DFT results

r2SCAN run on C3 Nb4 S1 (P63/mmc) finished: volume = 12.4 Å³/atom
LDA run on Al3 Co5 (P3m1) finished: volume = 11.4 Å³/atom
r2SCAN+rVV10 run on Al2 Ni1 (Immm) finished: volume = 14.1 Å³/atom
r2SCAN run on Tb2CuAl (P4/mmm) finished: volume = 22.1 Å³/atom
r2SCAN run on Au3 Cu2 La3 (Cmcm) finished: volume = 23.7 Å³/atom
HSE06 run on Pb5 Se6 Sn1 (P4/mmm) finished: volume = 29.0 Å³/atom
BEEF-vdW run on Ga5 Gd3 O12 (Ia-3d) finished: volume = 12.4 Å³/atom; vs experiment: volume = 11.87 Å³/atom (diffraction)
r2SCAN run on Ca1 Pd1 (Cmcm) finished: volume = 23.2 Å³/atom
MACE-MPA-0 (machine-learned potential) run on CaF2-type NiSi2, +1% uniaxial strain along [110] finished: volume = 13.5 Å³/atom; vs experiment: unstrained NiSi2 (Fm-3m): volume = 13.17 Å³/atom (diffraction)
r2SCAN+U run on Mg6MnCrO8 (P4/mmm) finished: volume = 9.7 Å³/atom
r2SCAN run on AlY2Sc (P4/mmm) finished: volume = 26.6 Å³/atom
HSE06 run on NaBe4As3 (P4/mmm) finished: volume = 16.3 Å³/atom
r2SCAN run on In2 La3 Ni1 Rh2 Sn1 (Amm2) finished: volume = 22.7 Å³/atom
r2SCAN run on O3 Se1 Zr2 (P21) finished: volume = 15.0 Å³/atom
rVV10 run on C3H7NO2Te (P212121) finished: volume = 10.5 Å³/atom
r2SCAN run on Ag2 Ba1 Sb4 (Fddd) (remark: doubtful: it relaxed to a cell whose proportions differ from the given one's by over 8%) finished: volume = 32.2 Å³/atom
AM05 run on TlRbBi2S4 (C2) finished: volume = 30.9 Å³/atom
rVV10 run on 1T-VSe2 finished: volume = 20.8 Å³/atom
PET-OMat-S (machine-learned potential) run on Ag1 Pd4 Y1 (F-43m) finished: volume = 17.9 Å³/atom
r2SCAN+U run on Co1 Mn2 O24 P6 Ti3 (P1) finished: volume = 12.4 Å³/atom
HSE06 run on Heusler MnCo2Sn, +3% biaxial strain in the (001) plane (remark: doubtful) finished: volume = 15.5 Å³/atom; vs experiment: unstrained MnCo2Sn (Fm-3m): volume = 13.57 Å³/atom (diffraction)
HSE06 run on Al6 Ca1 Pd1 (P4/mmm) finished: volume = 19.3 Å³/atom
r2SCAN+rVV10 run on Rb2Mg2BiSb (P4mm) finished: volume = 34.3 Å³/atom
rev-vdW-DF2 run on orthorhombic HCl finished: volume = 18.8 Å³/atom; vs experiment: volume = 19.77 Å³/atom (diffraction)
r2SCAN run on As2 La1 Rh1 (Cmcm) finished: volume = 20.9 Å³/atom
LDA run on Co1 Ge1 V1 (I4mm) finished: volume = 11.8 Å³/atom
r2SCAN run on Ca1 O8 Rb1 Ru2 (P-3m1) finished: volume = 19.7 Å³/atom
r2SCAN+D3(BJ) run on K2SiP2 (Ibam) finished: volume = 26.4 Å³/atom
PBEsol run on Mg2 Pb3 S3 Se2 (R-3m), +1% biaxial strain in the (10-10) plane finished: volume = 23.7 Å³/atom
Stillinger-Weber (force field) run on wurtzite HgSe finished: volume = 28.1 Å³/atom; vs experiment: HgSe (F-43m): volume = 28.15 Å³/atom (diffraction)
PBEsol run on Al1 B2 N4 Sc1 (Pm) finished: volume = 8.8 Å³/atom
r2SCAN run on Na2 Np1 S4 Sn1 (P2/m) finished: volume = 23.7 Å³/atom